Computed values

monoclinic FeNaS2 (space group #8); the learned potential PET-OMATPES, at its own relaxed structure and not DFT's; volume, as a learned potential alone relaxes it: 23.80 Å³ per atom; formation energy, as a learned potential alone relaxes it: -0.729 eV per atom; energy above rivals, as a learned potential alone relaxes it: 126 meV per atom
WS2 (space group P63/mmc), +3% biaxial strain in the (0001) plane; PBE+D3(BJ); lowest optical phonon at the zone centre (negative if imaginary): 27.26 cm⁻¹; mean electronic relative permittivity: 12.05; long-wavelength refractive index (mean over directions): 3.471 [measured: unstrained WS2 (3R, R3m): electronic permittivity 6.8 (along c, from reflectance at 0.83 um, at liquid-nitrogen temperature); unstrained WS2 (P63/mmc): refractive index 3.75 (at 1550 nm, in the basal plane, spectroscopic ellipsometry)]
cubic BaSbO3 (space group #221); r2SCAN; width of the clear window above the lowest plasmon: 1.97 eV; width of the hyperbolic range of photon energy: 0.00 eV; chroma C*: 54; lightness L*: 23; redness a*: 53; yellowness b*: -8
hexagonal SnAuTb (space group #186); r2SCAN; volume: 24 Å³ per atom